First-principles data

Ba3Al4O9 [P-1], Cr on Al's site, site 2i at 0.26 0.72 0.43, in the growth that favours it most; r2SCAN with HSE06 band edges; ΔE_f(q = +2) with the Fermi energy at the VBM: -3.39 eV; ΔE_f(q = +1) with the Fermi energy at the VBM: -2.16 eV; ΔE_f(q = 0) with the Fermi energy at the VBM: 1.46 eV; ΔE_f(q = -1) with the Fermi energy at the VBM: 5.98 eV; ΔE_f(q = -2) with the Fermi energy at the VBM: 11.21 eV
Sc3GeSe2 [Immm], [100] axis strained uniaxially by -1.5%; TM; average volume per atom: 20.2 Å^3/atom
Sc5Pd4Au [P4/mmm]; DFT-PBEsol; density of states within about 0.4 eV of the Fermi energy: 0.753 states/eV per atom
FePO4 [I41/a], at 6 GPa; HISS; average volume per atom: 8.8 Å^3/atom; vs experimental value: FePO4 (P3121) at ambient pressure: volume = 13.66 Å³/atom (293 K, diffraction)